Simulation summary

RS-DDH gives Ba₂CuFO₂ (R3̄m) ((0001) in-plane biaxial strain of +1%) a computed energy gap of 4.8 eV.
r²SCAN predicts that LiSc2NbO6 (R3) has an enthalpy of formation of -3.3 eV atom⁻¹.
r2SCAN+rVV10 gives CdCs₃I₄NO₃ (Pnma) a ΔE_hull of 0.0 meV/atom, an atomization energy per atom of 3.17 eV atom⁻¹, a theoretical density of 4.31 g/cm³ and a ΔHf (incl. SOC) of -1.261 eV atom⁻¹.
HSE gives a carbon–aluminum defect pair (C_N–Al_Si) in β-N₄Si₃ a binding energy of the complex for Al_Si× + C_N• -> (Al_Si–C_N)• (energy released on pairing) of 0.01 eV, a binding energy of the complex for Al_Si′ + C_N• -> (Al_Si–C_N)× (energy released on pairing) of 0.38 eV, a binding energy of the complex for Al_Si′ + C_N× -> (Al_Si–C_N)′ (energy released on pairing) of -0.45 eV and a binding energy of the complex for Al_Si′ + C_N′ -> (Al_Si–C_N)′′ (energy released on pairing) of -1.37 eV.
r²SCAN predicts that As₂Mn₂Sr (I4/mmm) has a pressure derivative of the band gap of -46.1 meV/GPa, a computed hydrostatic deformation potential of the gap (dE_g/dlnV) of 2.34 eV, a computed volume deformation potential of the minimum direct band gap of 1.56 eV, a volume dependence of the magnetic moment, ∂ln m/∂ln V of 0.35 and a B of 50.7 GPa.
r2SCAN+rVV10 gives Y2PTe (R3m) an unscreened Drude plasma energy of 3.04 eV, a minimum unscreened plasma energy over polarizations of 1.27 eV, a lowest plasmon frequency of 1.02 eV, an onset of interband transitions of 1.15 eV, a width of the transparent region above the plasmon frequency of 0.13 eV and a solar absorptance αs (opaque) of 64 %.
HSE06 with spin-orbit coupling gives orthorhombic PdSe₂ (r2SCAN+rVV10 optimized structure) a computed smallest valence-to-conduction band separation at the same k-point of 1.24 eV.
r²SCAN gives perovskite CaCsH₃ (Pm3̄m) a bulk modulus B of 25 GPa.
r²SCAN gives amorphous Fe41Co36B23 (remark: a learned potential made the glass) a density (d) of 7.732 g/cm³, an average CN of 12.195, an avg. bond length of 2.428 angstrom and a ΔE_form of -0.004 eV atom⁻¹.
r²SCAN predicts that Ba2IrPdGa6 (R-3m) has a ratio of absorption cross-section to particle volume for a small sphere suspended in water at wavelengths of 400 to 700 nm of 16 μm²/μm³ and a ratio of absorption cross-section to particle volume for a small sphere suspended in water at wavelengths of 700 to 1350 nm of 5.2 μm²/μm³.
vdW-DF2 predicts that a potassium-for-barium substitution (K_Ba) in BaO₆PbSn₂ (Pmm2) (site fraction 1/4) (remark: doubtful) has a net μ_spin per cell of 0.010 μB and a max. atomic spin moment ms of 0.001 μB.
r2SCAN+rVV10 with HSE06 band edges predicts that a tetragonal WSi₂(001)/orthorhombic PdSe₂(001) Schottky contact (remark: this method failed a lab check: a barrier's change between two metals on one substrate) has a Schottky barrier to the valence band of 0.35 eV.
r2SCAN+U predicts that Ba₂CaCuF₁₄Fe₂ (C2/c) has a first-neighbor distance r(Cu–F) of 1.87 angstrom, a first-neighbor distance r(Fe–F) of 1.91 angstrom, a first-neighbor distance r(Ca–F) of 2.26 angstrom and a first-neighbor distance r(Ba–F) of 2.66 angstrom.
r²SCAN gives MgRu₂Sc₃ (P4/mmm) a reflectance dip wavelength of 420 nm and a minimum reflectance of the dip of 41 %.
r2SCAN+U gives hollandite-type MnO₂ a maximum local magnetic moment of 2.59 μB, a net magnetization of 0.00 T and an energy of the lowest non-ferromagnetic order relative to the ferromagnetic state of -21 meV per magnetic atom. In the lab, MnO2 (rutile, P42/mnm) shows an ordered moment of 2.34 μB (for Mn, neutron scattering).
r²SCAN gives Al₃CuZr₂ (P6₃/mmc) a Curie temperature of 179 K, a T_ord (mean field) of 374 K, a θCW of 374 K and a total magnon bandwidth W_mag of 483 meV.
r2SCAN+U+rVV10 shifted to the HSE06 gap predicts that Br₇Cs₂Fe₂ (Cm) has a RI (long-wavelength limit) of 1.83, an electronic dielectric constant of 3.36, a n(589 nm) of 2.84, a long-wavelength birefringence of 0.144, a birefringence (λ = 589 nm) of 2.294 and a direct absorption onset at α = 1 μm⁻¹ of 2.12 eV.
r²SCAN gives Sr5Pd2Zn5 (C2/m) an electronic density of states at the Fermi level N(EF) of 0.56 per eV per atom.
r2SCAN+rVV10 shifted to the HSE06 gap gives SrGdAuSe3 (Cmcm) a RI (long-wavelength limit) of 2.74, an electronic dielectric constant of 7.51, a n(589 nm) of 3.10, a long-wavelength birefringence of 0.036, a birefringence (λ = 589 nm) of 0.104 and a direct absorption onset at α = 1 μm⁻¹ of 2.16 eV.
r2SCAN+U+rVV10 shifted to the HSE06 gap gives PbMnI4 (C2/m) a RI (long-wavelength limit) of 2.34, an electronic dielectric constant of 5.49, a n(589 nm) of 2.49, a long-wavelength birefringence of 0.140, a birefringence (λ = 589 nm) of 0.183 and an Abbe value of 12.
rVV10 gives C₈H₈ClNO₆ (P1̄) a volume of 10 Å³/atom. When it is measured, the volume is 10.37 Å³/atom (223 K, diffraction).
r²SCAN predicts that AlW (P6₃/mmc) has a computed energy gap of 0.0 eV.
r²SCAN gives FeIn₃Rh₄ (P4/mmm) an EFG Vzz (Fe) of 2.70 ×10²¹ V/m² and an electric field gradient asymmetry η at the iron nucleus of 0.00.
r2SCAN-L predicts that CrP (P6₃/mmc) has an enthalpy of formation of -0.4 eV atom⁻¹. When CrP (Pnma) is measured, the formation enthalpy is -124.2 kJ/mol (298.15 K, chemical vapour transport equilibria).
HSE predicts that IrLi₅O₆ (C2/m) has a computed smallest valence-to-conduction band separation at the same k-point of 0.37 eV.
r2SCAN+rVV10 gives SnSbSe (R-3m) an EFG Vzz (Sn) of -7.10 ×10²¹ V/m², an electric field gradient asymmetry η at the tin nucleus of 0.00, an EFG Vzz (Sb) of -6.42 ×10²¹ V/m², an electric field gradient asymmetry η at the antimony nucleus of 0.00, a magnitude of CQ(Sb) of 84.3 MHz and a Sb NQR frequency ν_NQR (highest line) of 25.3 MHz.
r²SCAN gives Au₈CaMg₂ (C2/m) an unscreened Drude plasma energy of 5.37 eV, a minimum unscreened plasma energy over polarizations of 4.67 eV, a plasmonic quality factor −ε1/ε2 at 633 nm of 1.1, a solar absorptance αs (opaque) of 27 %, a luminous transmittance T_lum for a 10 nm thin film of 30 % and a width of the hyperbolic region of 0.00 eV.
r2SCAN+rVV10 gives S₈TeTi₃ (R3̄m) (remark: has imaginary modes; without LO-TO splitting) a top zone-centre optical mode of 364 cm^-1.
r2SCAN+SOC gives CrGaO₆Ta (P4₂nm) a spin-only magnetisation of 0.25 T.
HSE gives At₄Au₂Zn (P4̄2m) a computed maximum gap around the Fermi energy of 1.101 eV and a computed HOMO-LUMO energy gap ΔEHL of 1.101 eV.
r2SCAN+U gives CeF₆Ni (Fm3̄m) a local magnetic moment on Ce of 0.07 μB and a local magnetic moment on Ni of 1.74 μB.
r²SCAN gives Cu₈NiPt (P2/m) a min. optical phonon freq. at Γ (imag. as negative) of 57.11 cm^-1.